Calculated properties

- NaTl-type LiZn: DFT-PBE volume 14.7 A^3/atom; vs experiment: volume 15.14 Å³/atom (diffraction)
- Sm₂RuAl₃ (space group R3̄m): DFT-PBE volume 19.9 A^3/atom
- Al2BP3 (space group P3m1), -2.4% biaxial strain in the (0001) plane: PET-OMat-S (machine-learned potential) volume 17.2 A^3/atom
- EuGe2-type CaSi₂: DFT-PBE volume 21.6 A^3/atom; vs experiment: volume 22.25 Å³/atom (diffraction)
- Li₃Ag₃H₂ (space group R3̄m): vdW-DF3-opt2 volume 12.4 A^3/atom
- MgB₂O₄ (space group C2): r²SCAN0 volume 7.7 A^3/atom
- U₄O₉ (space group Pm3̄m): r²SCAN+U volume 12.3 A^3/atom
- YScPd (space group P6̄2m): DFT-PBE volume 23.2 A^3/atom
- CaLuAg₂ (space group Fm3̄m): DFT-r2SCAN volume 23.2 A^3/atom
- SrHf2Se4 (space group P2/m): r²SCAN+rVV10 volume 25.6 A^3/atom
- GaAlSb2 (space group P-4m2), +1.2% biaxial strain in the (001) plane: PBEsol+D3(BJ) volume 28.4 A^3/atom
- SrCd2Ge2 (space group I4/mmm): DFT (LDA) volume 22.3 A^3/atom; vs experiment: volume 24.18 Å³/atom (diffraction)
- Ca₂BiNbO₆ (space group Pmm2): rVV10 volume 16.8 A^3/atom
- La3PbTe4 (space group Pm-3m): DFT-PBEsol volume 33.1 A^3/atom
- Ca2BiO2Br3 (space group Cmcm): PBE+D3 volume 23.6 A^3/atom
- ordered W₀.₈₇₅Mo₀.₁₂₅ (space group P4̄m2), -3% uniaxial strain along [110]: EAM (force field) volume 16.4 A^3/atom
- NaBr (space group P6₃/mmc): DFT-r2SCAN volume 32.1 A^3/atom; vs experiment: NaBr (Fm-3m): volume 26.65 Å³/atom (305 K, diffraction)
- GaBAs2 (space group P-4m2): LAK volume 18.7 A^3/atom
- Ga₄AsN₃ (space group P4̄3m): DFT-PBEsol volume 13.8 A^3/atom
- CaB₆ (space group Pm3̄m): MACE-MPA-0 (machine-learned potential) volume 10.1 A^3/atom; vs experiment: volume 10.17 Å³/atom (diffraction)
- CuScS2 (space group P3m1): DFT-HSE06 volume 18.4 A^3/atom; vs experiment: volume 18.40 Å³/atom (diffraction)
- CaSc₂Ni₇Be₂ (space group R3̄m): DFT-r2SCAN volume 12.8 A^3/atom
- YSBr (space group Pmmn): DFT-r2SCAN volume 30.9 A^3/atom
- CsPb₂F₅ (space group I4/mcm): DFT-PBE volume 21.9 A^3/atom